Simulation summary

Crystal, experiment, Theory, Longitudinal wave velocity v_l [km/s], Shear wave velocity [km/s], T_Debye [K]
γ-Si3N4, "longitudinal speed of sound 12.55 km/s (cubic spinel (gamma), ceramic, Brillouin scattering), transverse speed of sound 7.84 km/s (cubic spinel (gamma), ceramic, Brillouin scattering); Si3N4 (amorphous): Debye temperature 985 K", optB88-vdW, 12.6, 7.99, 1272